1. CuMnOSe (P4/nmm): r2SCAN 4p-projected electron count per Se site in the occupied bands 5.1, VBM-referenced center of mass of the occupied Se 4p partial DOS -3.73 eV
2. ordered Mg0.25Zn0.75S (P3m1): HSE06@PBE calculated direct gap Eg,dir 3.518 eV; vs expt.: Mg0.25Zn0.75S (alloy, P63mc): band gap = 3.95 eV (film, 300 K, optical transmission)
3. LaCuMgSe3 (100) (P21/m), top layer Se, then Mg, from the bulk band edges: r2SCAN surface electron affinity 4.4 eV
4. Lu2PdPtP2 (Cm): HSE06 atomic volume 18 Å3/atom
5. bismuth orthosilicate (Bi4Si3O12) (I-43d), for T = 300 K: r2SCAN third- to second-order force ratio F3/F2 in percent at classical thermal displacements 13, four-phonon scattering as a percentage of all scattering of heat-carrying phonons 10, 100 × κC/(κP + κC) 17
6. AgZn2GaO4 (I-42m): r2SCAN (remark: signs depend on the cell's orientation) r63 -11.2 pm/V, r41 -10.4 pm/V
7. CrFeZn2 (P4mm): r2SCAN formation enthalpy 0.1 eV/atom
8. Fe5Zn (Cmmm): r2SCAN bulk elastic modulus 160 GPa
9. KMnVBr6 (C2/c): r2SCAN+U+rVV10 atomic volume 31 Å3/atom
10. strontium disulfate (SrS2O7) (P-1): r2SCAN electron effective mass at 15° from [110] 0.55 m_0, electron effective mass at 16° from [101] 0.70 m_0, electron effective mass at 23° from [1−1−1] 0.72 m_0
11. In2Sb3O10 (P-421m): PBEsol shear elastic modulus 73 GPa, Young's modulus E 192 GPa
12. BaLaCuS3 (Cmcm): PBEsol formation enthalpy -1.8 eV/atom
13. ScHfNb (P4/nmm): r2SCAN small-sphere absorption in water over the 400–700 nm range 18 μm²/μm³, small-sphere absorption in water over the 700–1350 nm range 4.9 μm²/μm³
14. GaSi3C3N (Pm): r2SCAN second-order elastic constant C46 -1.0 GPa
15. CuH6N2Br (C2/c), Te dopant on a Br site (Te_{Br}), 25% Te doping: r2SCAN total spin magnetic moment of the cell 1 μ_B, highest spin magnetic moment among all atomic sites 0.228 μ_B
16. Am2Zr7O16 (R-3): r2SCAN magnetization M 0.6 Bohr magnetons per atom
17. BiCdO3 (R3): HSE06 calculated energy gap 1.8 eV
18. diplatinum silicide (Pt2Si) (I4/mmm), (213) facet: r2SCAN workfunction 5.2 eV; vs expt.: Pt2Si (I4/mmm): work function = 5.6 eV (approximate mid-value of reported values)
19. In2Pu2Br7 (Cmmm): r2SCAN+rVV10 spontaneous magnetization 0.35 T, spin polarization at the Fermi level 100 %
20. HfMnCoSn (F-43m): r2SCAN bulk elastic modulus 186 GPa
21. C6H11I3N2 (P-1): r2SCAN+rVV10 shifted to the HSE06 gap refractive index at 589 nm in a direction 31° from the a axis 1.70, principal refractive index at 589 nm (axis inclined 33° to c) 1.81, n (λ = 589 nm, E at 5° to b) 4.13
22. La10Sn4N3 (I4/mmm): r2SCAN lightness (L*) 72, color coordinate a* 0.00, yellowness (b*) 3, chroma C* 3
23. Ti2ZnGa (I4/mmm), using the Ti2ZnSn cell parameters: PBEsol intrinsic resistivity at 300 K 28 μΩ-cm
24. MgSc2MoO6 (P1): r2SCAN+U minimum Mo–O interatomic distance 1.98 Å, minimum Sc–O interatomic distance 2.03 Å, minimum Mg–O interatomic distance 2.04 Å
25. MgSc3O (Pmmm): HSE06 formation enthalpy -1.2 eV/atom
26. wurtzite gallium nitride, Ga self-interstitial next to an In dopant on a Ga site (Ga_{i}–In_{Ga}): HSE06 (remark: the host may rearrange around In_Ga–Ga_i(-1)) total spin moment for q = -1 0 μ_B
27. V2PTe2 (R-3m): r2SCAN+rVV10 principal component of the electric field gradient at the tellurium site -21.1 ×10²¹ V/m², Te-site field-gradient asymmetry parameter 0.17
28. 2H-niobium diselenide, dilute limit of Ir doping: r2SCAN+rVV10 (remark: it replaces Nb) solution energy referenced to the solute chemical potential at saturation 0.16 eV, misfit volume ΔV -6.8 Å³ per solute atom
29. LaYZn2In2 (11-20) (P-3m1), film thickness 7.0 Å: HSE06 (remark: doubtful: it includes the strain energy of another functional's geometry) surface energy 1.2 J/m²
30. anticotunnite lithium oxide: r2SCAN0 calculated energy gap 8.9 eV; vs expt.: Li2O (Fm-3m): band gap = 8.0 eV
31. Cs2KBO3 (C2): r2SCAN minimum B–O interatomic distance 1.39 Å, minimum K–O interatomic distance 2.61 Å, minimum Cs–O interatomic distance 2.88 Å
32. HfTiNbAu (P4mm): r2SCAN shear elastic modulus 41.9 GPa, Young's modulus E 115 GPa, transverse contraction ratio 0.37, ρ 11.7 g/cc, bulk modulus (K) 146 GPa, elastic anisotropy (universal index) 1.6